{"compound": "La2YB6", "space_group": "R-3m", "method": "PET-OMat-S (machine-learned potential)", "formation enthalpy [eV/atom]": -0.29}
{"compound": "amorphous Sn54Hf26Si12W8 oxide", "method": "r2SCAN+rVV10", "remark": "a learned potential made the glass", "mean Born effective charge of hafnium [e]": 4.88, "mean Born effective charge of oxygen [e]": -2.12, "mean Born effective charge of silicon [e]": 3.57, "mean Born effective charge of tin [e]": 4.15, "mean Born effective charge of tungsten [e]": 5.42}
{"compound": "TaFeCo", "space_group": "Imma", "method": "DFT-r2SCAN", "colour parameter L*": 81, "a* coordinate in CIELAB color space": 0.00, "b*": 1, "C*_ab": 1}
{"compound": "Hf2WO7", "space_group": "P21", "method": "r2SCAN+rVV10", "formation enthalpy [eV/atom]": -3.21}
{"compound": "α-copper hypophosphite", "method": "r2SCAN+rVV10", "mean Cu Bader volume [Å^3]": 9.7, "mean H Bader volume [Å^3]": 9.0, "mean P Bader volume [Å^3]": 4.7, "mean O Bader volume [Å^3]": 14.4}
{"compound": "BaGa(BO3)F2", "space_group": "P63/m", "system": "K at the Ba position (KBa)", "method": "the study of a defect (r2SCAN, along one configuration coordinate)", "full width at half maximum of the defect emission at room temperature [eV]": 0.86, "defect Huang-Rhys factor S": 18.9}
{"compound": "Ti4IrN2", "space_group": "Cmcm", "method": "DFT-r2SCAN", "K_0 [GPa]": 232}
{"compound": "USn2S4", "space_group": "Pbam", "method": "r2SCAN+rVV10", "formation enthalpy [eV/atom]": -1.01}
{"compound": "Nb5W4", "space_group": "I4/mmm", "system": "under biaxial strain of -1% in the (001) plane", "method": "DFT-r2SCAN", "relative change in the (001) interplanar spacing [%]": 1.013}
{"compound": "Tl2CoCl2F2", "space_group": "C2/m", "method": "r2SCAN+U+rVV10", "atomic volume [A^3/atom]": 21.2}
{"compound": "Cs5ReO6", "space_group": "C2/m", "method": "DFT-HSE06", "calculated smallest valence-to-conduction band separation at the same k-point [eV]": 3.64, "calculated energy gap including spin-orbit interaction [eV]": 3.57, "calculated smallest direct gap including spin–orbit coupling (SOC) [eV]": 3.61}
{"compound": "KLi2AsSe4", "space_group": "I-42m", "method": "r2SCAN+rVV10 shifted to the HSE06 gap", "calculated optical absorption onset relative to E_g [eV]": 0.90, "E_onset (direct absorption, α = 10/μm) [eV]": 3.14, "direct absorption coefficient at 589 nm [per μm]": 0.086, "ideal PCE at 0.5 μm absorber thickness (direct transitions only) [%]": 8.4}
{"compound": "KSrInTe3", "space_group": "Cmcm", "method": "r2SCAN+rVV10", "centre of gravity of the occupied Te 5s states with respect to the top of the valence band [eV]": -10.19, "5p-projected electron count per Te site in the occupied bands": 4.8, "centre of gravity of the occupied Te 5p states with respect to the top of the valence band [eV]": -1.55}
{"compound": "Ta3Ti3N4", "space_group": "P4mm", "system": "on the lattice of Ta3W3N4", "method": "v2-sregTM", "density of electronic states g(E) within roughly 0.2 eV on either side of the Fermi level [states/eV per atom]": 0.466}
{"compound": "Mg8RuAg2", "space_group": "Immm", "method": "DFT-r2SCAN", "dip position in the reflection spectrum [nm]": 690, "R at the reflectance dip [%]": 62}
{"compound": "Pd6Ge2Sb", "space_group": "P-62m", "method": "DFT-r2SCAN", "mean Pd Bader volume [Å^3]": 16.4, "mean Ge Bader volume [Å^3]": 14.0, "mean Sb Bader volume [Å^3]": 16.5}
{"compound": "C13H11N7O3", "space_group": "P2/c", "method": "r2SCAN+rVV10", "effective mass of holes in the b direction [m0]": 26}
{"compound": "Cu6AuSn", "space_group": "P-6m2", "method": "DFT-r2SCAN", "total DOS at the Fermi energy calculated with SOC [per eV per atom]": 0.30}
{"compound": "Ba2CrO4", "space_group": "P21/c", "system": "calculated at 300 K", "method": "r2SCAN+U", "cubic force at classical thermal amplitudes (% of harmonic)": 18, "percent 4-phonon contribution to τ⁻¹ of heat-carrying phonons": 23, "100 × κ_C/(κ_P + κ_C)": 44}
{"compound": "MgNiFe4O8", "space_group": "C2/m", "method": "DFT-HSE06", "calculated E_g [eV]": 2.50, "experiment": "MgNiFe4O8 (alloy, Fd-3m): band gap 1.92 eV (nanostructure, UV-visible spectroscopy)"}
{"compound": "Ru4Al3Ge", "space_group": "Pmmm", "method": "DFT-PBEsol", "remark": "without LO-TO splitting", "top zone-centre optical mode [cm^-1]": 355}
{"compound": "Sr2Co(SeO3)3", "space_group": "P-1", "method": "r2SCAN+U", "V_zz(Co) [×10²¹ V/m²]": 8.54, "EFG asymmetry (Co)": 0.69, "Co quadrupolar coupling magnitude [MHz]": 86.8, "Co NQR frequency ν_NQR (highest line) [MHz]": 17.6}
{"compound": "Y2Ti2O5S2", "space_group": "I4/mmm", "system": "at 600 K", "method": "DFT-r2SCAN", "median MFP of heat-carrying phonons [nm]": 10, "median speed of heat-carrying phonons [km s⁻¹]": 3.5, "median lifetime of heat-carrying phonons [ps]": 2.9}
{"compound": "MgRuGa", "space_group": "Amm2", "method": "DFT-r2SCAN", "reflectivity (450 nm) [%]": 36, "reflectivity (550 nm) [%]": 49, "reflectivity (633 nm) [%]": 52, "reflectivity (650 nm) [%]": 52}
{"compound": "MgHfZr4", "space_group": "P21/m", "method": "DFT-r2SCAN", "5d-projected electron count per Hf site in the occupied bands": 3.1, "barycentre of the filled part of the Hf 5d band referenced to the Fermi energy [eV]": -1.42, "4d-projected electron count per Zr site in the occupied bands": 3.2, "barycentre of the filled part of the Zr 4d band referenced to the Fermi energy [eV]": -1.36}
{"compound": "Li3SbO4 (lithium orthoantimonate)", "space_group": "P-43n", "method": "DFT-r2SCAN", "electron effective mass m* [m0]": 0.54}
{"compound": "Bi4HgSeS6", "space_group": "C2/m", "method": "r2SCAN+rVV10", "splitting of the top two valence bands [eV]": 0.05}
{"compound": "YNi4Al8", "space_group": "I4/mmm", "method": "DFT-r2SCAN", "atomic volume [A^3/atom]": 14.2}
{"compound": "CsRbSn2O3", "space_group": "R-3m", "system": "under biaxial strain of -1.6% in the (10-10) plane", "method": "DFT (LDA)", "atomic volume [A^3/atom]": 22.8}
{"compound": "CsSrNpBr6", "space_group": "P-31c", "method": "r2SCAN+U", "centre of gravity of the occupied Br 4p states with respect to the top of the valence band [eV]": -2.27}
{"compound": "BaPd2Sb2", "space_group": "I4/mmm", "system": "(103) facet, terminated by Pd over Sb", "method": "r2SCAN+rVV10", "E_surf [J m⁻²]": 0.71}
{"compound": "V3Fe2Ru2", "space_group": "R-3m", "method": "DFT-r2SCAN", "magnetisation μ_0M [T]": 0.38, "electron spin polarisation at ε_F [%]": 2}